Computed values

compound & symmetry & case & functional & cell volume per atom [Å³/atom] & observed \\
\hline
orthorhombic AlRhRuTi & Imm2, No. 44 & - & PBEsol & 13.6 & - \\
monoclinic Co$_{3}$CuNi$_{3}$ & Cm, No. 8 & - & MACE-MPA-0 (machine-learned potential) & 11.1 & - \\
AgNiSe4 & P2/c & - & r²SCAN & 21.4 & - \\
Mg2ZnN2 & I4/mmm & - & r²SCAN & 11.9 & - \\
cubic ordered Mg$_{0.25}$Zn$_{0.75}$Se & P-43m, No. 215 & - & r²SCAN & 23.6 & - \\
tetragonal C$_{9}$H$_{8}$N$_{2}$S & P4$_{3}$, No. 78 & - & r2SCAN+rVV10 & 9.9 & - \\
YCu3Ti4O12 & Im-3 & - & r2SCAN+U & 10.2 & - \\
orthorhombic Cu$_{3}$InS$_{4}$Sr & Ama2, No. 40 & - & PBEsol & 19.7 & - \\
BaAgCuCl5 & C2/c & - & r2SCAN+U+rVV10 & 25.8 & - \\
wurtzite SZn & P6$_{3}$mc, No. 186 & uniaxial strain ∥ [11-20]: +2.4% & LDA & 19.1 & unstrained SZn (P63mc): volume = 19.81 Å³/atom (diffraction) \\
tetragonal Ga$_{5}$Nb$_{2}$ & P4/mbm, No. 127 & - & r²SCAN & 17.0 & - \\
tetragonal AlBP$_{2}$ & P-4m2, No. 115 & uniaxial strain ∥ [110]: -1.5% & PBEsol+D3(BJ) & 15.3 & - \\